Calculated properties

With r2SCAN+rVV10, we obtain for a-Sb-Te-Se-Ge (31 at.% Te, 30 at.% Se and 8 at.% Ge, balance Sb) (remark: a learned potential made the glass) a density of 5.406 g/cm3, a tensile modulus of 19.463 GPa, a mean coordination number (MCN) of 2.680, an average bond length of 2.723 angstrom and a ΔE$_{form}$ of -0.095 eV per atom.
Calculations on Fe6AlSn [P4/mmm] with DFT-r2SCAN yield a density of 7.69 g/cm3.
Calculations on CaScO(AsO$_4$) [No. 15] with DFT-r2SCAN (remark: elastically unstable) yield a density of 3.83 g/cm3.
With DFT-r2SCAN, we obtain for Mo3CoB3 [Cmcm] a density of 8.84 g/cm3, a ΔE vs. competing phases of -5 meV/atom, an atomisation energy per atom of 6.23 eV per atom and a N(E$_F$) of 0.46 per eV per atom.
With r2SCAN+rVV10, we obtain for a-Sb-Te-Se (31 at.% Te and 28 at.% Se, balance Sb) (remark: a learned potential made the glass) a density of 5.615 g/cm3, a tensile modulus of 22.373 GPa, a mean coordination number (MCN) of 2.657, an average bond length of 2.788 angstrom and a ΔE$_{form}$ of -0.092 eV per atom.
With DFT-r2SCAN, we obtain for BaNi$_{20}$N$_4$ [No. 123] a density of 7.52 g/cm3, a ΔE vs. competing phases of 79 meV/atom, an atomisation energy per atom of 4.57 eV per atom and a N(E$_F$) of 0.81 per eV per atom.
With DFT-r2SCAN, we obtain for Ni$_2$ZnSb [No. 225] a density of 9.28 g/cm3, a ΔE vs. competing phases of 175 meV/atom, an atomisation energy per atom of 3.41 eV per atom and a N(E$_F$) of 0.33 per eV per atom.
Calculations on FeB-type LaCu with DFT-r2SCAN yield a density of 6.81 g/cm3, a ΔE vs. competing phases of -9 meV/atom and a N(E$_F$) of 0.55 per eV per atom.
Calculations on SrCaSc$_2$O$_5$ [No. 26] (spin-paired calculation) with DFT-r2SCAN yield a density of 4.21 g/cm3 and an atomisation energy per atom of 6.41 eV per atom.
With DFT-PBEsol, we obtain for YTiGe [No. 129] a density of 5.695 g/cm3, a mean NN distance of 2.795 angstrom, a cell parameter a of 4.012 angstrom, a lattice parameter c of 7.587 angstrom and a mean distance d$_{avg}$ of the 8 nearest atoms from the Ti site of 2.780 angstrom. When it is measured, a = 4.049, c = 7.63 Å (diffraction).
With r2SCAN+U, we obtain for brunogeierite (iron(II) orthogermanate) a density of 5.50 g/cm3 and a ΔE vs. competing phases of -43 meV/atom. Experimentally, Fe2GeO4 (Fd-3m) has a density of 5.51 g/cm³ (spinel, calculated from cell).
Calculations on Th$_2$SnC$_2$ [No. 15] with DFT-r2SCAN yield a density of 9.11 g/cm3, a ΔE vs. competing phases of 12 meV/atom, an atomisation energy per atom of 6.57 eV per atom and a N(E$_F$) of 0.36 per eV per atom.
With r2SCAN+rVV10, we obtain for BaCo3O6 [Cmcm] a density of 5.46 g/cm3, a ΔE vs. competing phases of -17 meV/atom, an atomisation energy per atom of 5.20 eV per atom and a N(E$_F$) of 0.21 per eV per atom.
Calculations on barium copper tin selenide [No. 40] with DFT-r2SCAN yield a density of 5.43 g/cm3, a ΔE vs. competing phases of -1 meV/atom and an atomisation energy per atom of 3.78 eV per atom. In the lab, BaCu2SnSe4 (Ama2) shows a density of 5.555 g/cm³ (orthorhombic, X-ray density).
With r2SCAN+rVV10, we obtain for CaSc$_2$HfTe$_6$ [No. 162] a density of 5.74 g/cm3, a ΔE vs. competing phases of 36 meV/atom and an atomisation energy per atom of 4.60 eV per atom.
Calculations on amorphous Fe-P-Co alloy (24 at.% P and 21 at.% Co, balance Fe) with DFT-r2SCAN (remark: a learned potential made the glass) yield a density of 7.31 g/cm3.